α-PbO (P4/nmm): theory against experiment

Band gap: calculated: PBE0-1/3 3.00 eV; PBE0 3.11 eV; HISS 2.15 eV; HSE06+D3 1.76 eV; HSE06 with spin-orbit coupling 1.91 eV; r²SCAN 1.57 eV; GGA-PBEsol 1.20 eV; PBEsol+D3(BJ) 0.89 eV; LDA 1.21 eV; GGA-PBE 1.28 eV; GW (G0W0@r2SCAN) 1.97 eV; DD-PBE0 1.99 eV; GLLB-SC 2.59 eV; mTASK 2.49 eV | experiment: 1.94 eV (300 K, optical absorption); 1.9 eV (tetragonal, indirect); 1.92 eV (α-PbO litharge, tetragonal); 1.8 eV (tetragonal alpha-PbO (litharge), single crystal, reflectivity)
Static dielectric constant: calculated: r2SCAN and r2SCAN+rVV10 15.8 | experiment: 25.9 (tetragonal, 298 K)
Formation energy: calculated: rev-vdW-DF2 -1.245 eV/atom; PBE+D3(BJ) -1.123 eV/atom; optB88-vdW -1.256 eV/atom; vdW-DF-cx -1.137 eV/atom; vdW-DF-C09 -1.279 eV/atom; LDA -1.287 eV/atom; HSE06+D3 -1.053 eV/atom; r2SCAN+rVV10 -1.272 eV/atom; PBEsol+D3 -1.149 eV/atom; RPA@r2SCAN -1.221 eV/atom; optB86b-vdW -1.191 eV/atom | experiment: -219 kJ/mol, or -1.135 eV/atom (formation enthalpy, litharge, 298 K); -219 kJ/mol, or -1.13 eV/atom (formation enthalpy, litharge, 298 K); -218.9 kJ/mol, or -1.134 eV/atom (formation enthalpy, red, 298 K)
Heat capacity at 300 K: calculated: r2SCAN+rVV10 44.4 J/(K mol PbO) | experiment: 45.81 J/(mol K) (heat capacity, red, tetragonal, 298 K); 10.94 cal/(mol K) (heat capacity, red, 298 K); 45.8 J/(mol K) (heat capacity, litharge, 298.15 K)
Cohesive energy: calculated: AFQMC 4.295 eV/atom; AFQMC on cohesion (with the RPA's size correction) 4.3 eV/atom; r2SCAN+rVV10 4.25 eV/atom; diffusion Monte Carlo on cohesion (with LDA's fixed nodes) 4.09 eV/atom | experiment: 3.4214 eV per atom (red, 0 K)